First ionization potential
- Es: 614 kJ/mol
- hydrogen (H): 1312 kJ/mol
- silver (Ag): 731 kJ/mol
- lead (Pb): 716 kJ/mol
- ruthenium (Ru): 710 kJ/mol
- Bk: 598 kJ/mol